{"formula": "ZrCu4Zn", "sg": "No. 216", "xc": "DFT-LDA", "volume [Å³/atom]": 13}
{"formula": "1T-titanium(IV) sulfide", "sg": "No. 164", "xc": "vdW-DF2", "volume [Å³/atom]": 21, "measured": "volume 19.14 Å³/atom (diffraction)"}
{"formula": "Mo6GeSi", "sg": "Pm-3", "xc": "r2SCAN meta-GGA", "volume [Å³/atom]": 15}
{"formula": "Ag0.083Ga1.917O3", "sg": "No. 12", "case": "random solid solution", "xc": "r2SCAN meta-GGA", "volume [Å³/atom]": 11}
{"formula": "K4SeS5", "sg": "No. 8", "xc": "DFT (PBEsol)", "volume [Å³/atom]": 26}
{"formula": "InAlS3", "sg": "R3c", "case": "+2% biaxial strain in the (0001) plane", "xc": "MACE-MPA-0 (machine-learned potential)", "volume [Å³/atom]": 20}
{"formula": "nickel(II) metaborate", "sg": "No. 15", "xc": "r2SCAN meta-GGA", "volume [Å³/atom]": 8}
{"formula": "Ba2LuNpO6", "sg": "No. 225", "xc": "r²SCAN+U", "volume [Å³/atom]": 16}
{"formula": "Rh6In5Ga", "sg": "No. 65", "xc": "r2SCAN meta-GGA", "volume [Å³/atom]": 16}
{"formula": "wolfram", "xc": "spline MEAM (force field)", "volume [Å³/atom]": 16, "measured": "volume 15.85 Å³/atom (298 K, diffraction)"}
{"formula": "VRu2Zn", "sg": "No. 123", "case": "pressurized to 16 GPa", "xc": "HSE06 hybrid DFT", "volume [Å³/atom]": 12}
{"formula": "YMg4Pd", "sg": "No. 51", "xc": "MS2", "volume [Å³/atom]": 22}